Computed values

Compound	Symmetry	System	Theory	Remark	Result	experiment
monoclinic InNi₃Na₄O₈	C2/m, monoclinic	-	r²SCAN	-	largest atomic moment 1.25 μB; size of the spin polarisation at Fermi level 100 %	-
purple plague (Al₂Au)	-	(110) plane strained biaxially by +1.6%, remaining dimensions unchanged	GGA-PBEsol	-	lowest optical phonon at the zone centre (negative if imaginary) 211.4 cm⁻¹; electron-phonon coupling constant λ 0.346; electrons' mean free path at 300 K 17.75 nm	-
orthorhombic Ni₃Mn₂MgGe₃	Pnma, orthorhombic	-	r²SCAN	the magnetic order is undecided	net moment 0.0 μB per atom	-
Ta3HfC4	I4/mmm	-	GGA-PBEsol	-	resistivity at 300 K 17 μΩ cm	-
wurtzite AlSb	P63mc	-1.5% biaxial strain in the (0001) plane	HSE06@PBE	-	computed smallest direct gap 1.821 eV	unstrained AlSb (F-43m): smallest direct gap 2.22 eV
orthorhombic BeLiRbF₄	Pna2₁, orthorhombic	-	PBE0	-	volume 15 Å³ per atom	-
Ni3S2	Cmcm	-	r²SCAN	-	largest atomic moment 0.73 μB; magnetisation 0.00 T; size of the spin polarisation at Fermi level 0.0 %; lead of parallel spins over the best other order -41 meV per magnetic atom	-
BiTe	P-3m1	-	vdW-DF-cx	-	volume 34 Å³ per atom	volume 33.94 Å³/atom (diffraction)
monoclinic MoMnNaN₃	Cc, monoclinic	-	HSE	-	energy of formation -0.4 eV per atom	-
ZrO2	Imma	-	GGA-PBE	-	density 2.84 g/cm³; energy above competing phases 141 meV/atom; cohesive energy 7.43 eV/atom	ZrO2 (baddeleyite, P21/c): density 5.89 g/cm³; ZrO2 (monoclinic, P21/c): cohesive energy 7.562 eV per atom (0 K)
orthorhombic Cu₃Ge₃Si₅As₉	Pmm2, orthorhombic	-	r²SCAN	-	energy of formation -0.1 eV per atom	-
PbLuCuSe2S	Pnma	-	r²SCAN	-	density 7.41 g/cm³; energy above competing phases 19 meV/atom; cohesive energy 4.36 eV/atom	-
cubic AuScSi	F4̄3m, cubic	-	GGA-PBEsol	without LO-TO splitting	top optical phonon 269 cm⁻¹	-
Ba5Ag4Ge4	Immm	(001) surface	GGA-PBE	-	work function 1.9 eV	-
CaBe2O3	Cmc21	-	r2SCAN0	-	computed band gap 7.6 eV	-
hexagonal InKO₂	P6₃/mmc, hexagonal	-	r²SCAN	-	density 5.34 g/cm³; energy above competing phases -116 meV/atom; cohesive energy 4.05 eV/atom	-
T2-Al₂MgC₂	-	(112̄0) in-plane biaxial strain of +1.6%	PBE+D3(BJ)	doubtful	hole mass (harmonic mean over directions) 0.617 m_e	-
orthorhombic PtAc₂Ge	Amm2, orthorhombic	-	r²SCAN	-	density 10.24 g/cm³; energy above competing phases 58 meV/atom; cohesive energy 5.17 eV/atom; states at Fermi level 0.39 per eV per atom	-
orthorhombic AlBN₂	Pmc2₁, orthorhombic	-	PET-OMat-S (machine-learned potential)	-	mean lattice thermal conductivity at 300 K 51.92 W/(m K); mean lattice thermal conductivity at 300 K with a single isotope of each element 52.72 W/(m K)	-
K2CaMgBi2	Pmc21	-	r2SCAN+rVV10	-	density 4.67 g/cm³; cohesive energy 2.55 eV/atom	-
cubic Hf₃SiN₄	Pm3̄m, cubic	-	PET-OMat-S (machine-learned potential)	without LO-TO splitting	top optical phonon 510 cm⁻¹	-
cubic BAs	-	-	GGA-PBEsol	-	bulk modulus 141 GPa	bulk modulus 148 GPa (zinc blende)
hexagonal H₂CdO₂	-	ε = -1.5% along [0001], all other strain components zero	PBE+D3(BJ)	-	static permittivity 8	-
monoclinic In₃AlPAs₃	Pm, monoclinic	-	PET-OMAD-S (machine-learned potential)	-	shear modulus (Hill average) 28.14 GPa; Young's modulus (Hill average) 72.93 GPa; energy of mixing from In4PAs3 and Al4PAs3 in the Pmm2 structure 6.058 meV/atom; Poisson's ratio (Hill average) 0.296; Vickers hardness (empirical estimate) 4.249 GPa; longitudinal speed of sound in a polycrystal 4.408 km/s	-